Ba2AuInO5 [P4/mmm] by r2SCAN+rVV10 -> V/N 15.7 Å3/atom
LuFe6Ga6 [Immm, no. 71] by DFT (r2SCAN) -> V/N 14.0 Å3/atom
sodium metaborate [R-3c, no. 167] by hybrid DFT (HSE06) -> V/N 17.5 Å3/atom
ZrTaC2 [P4/mmm, no. 123] by DFT (r2SCAN) -> V/N 12.0 Å3/atom
InY2AlN4 [P-4m2, no. 115], uniaxial strain ∥ [100]: -0.5% by SevenNet-l3i5+D3(BJ) (machine-learned potential) -> V/N 14.9 Å3/atom
lithium carbodiimide [I4/mmm, no. 139] by DFT (r2SCAN) -> V/N 9.5 Å3/atom
BaPb2Cl6 [P-62m, no. 189] by r2SCAN+rVV10 -> V/N 26.5 Å3/atom
4H-tin(IV) selenide [P63mc, no. 186] by r2SCAN+rVV10 -> V/N 26.3 Å3/atom [measured: SnSe2 (P-3m1): volume = 25.64 Å³/atom (diffraction)]
full-Heusler ZrNi2Sn by DFT (PBEsol) -> V/N 15.1 Å3/atom [measured: volume = 15.38 Å³/atom (diffraction)]
beta′-AgZn [Pm-3m] by DFT (r2SCAN) -> V/N 15.5 Å3/atom [measured: volume = 15.72 Å³/atom (diffraction)]
Mo3Mn3B8 [Pmm2, no. 25] by DFT (r2SCAN) -> V/N 8.9 Å3/atom
8H-carborundum [P63mc, no. 186], P63mc configuration 1 prior to optimization by DFT (PBEsol) -> V/N 10.3 Å3/atom [measured: volume = 10.34 Å³/atom (8-layer polytype, diffraction)]
RbKLi2Cl4 [I-4, no. 82] by r2SCAN+rVV10 -> V/N 25.3 Å3/atom
hcp Ru [P63/mmc], at 3 GPa by DFT (r2SCAN) -> V/N 13.4 Å3/atom [measured: Ru (P63/mmc) at ambient pressure: volume = 13.55 Å³/atom (diffraction)]
α-germanium monotelluride [R3m, no. 160], (0001) biaxial strain, ε = +2% by DFT (PBEsol) -> V/N 26.8 Å3/atom [measured: unstrained GeTe (Fm-3m): volume = 27.27 Å³/atom (diffraction)]
K3Na2Lu7O13 [Pmn21, no. 31] by r2SCANh -> V/N 14.2 Å3/atom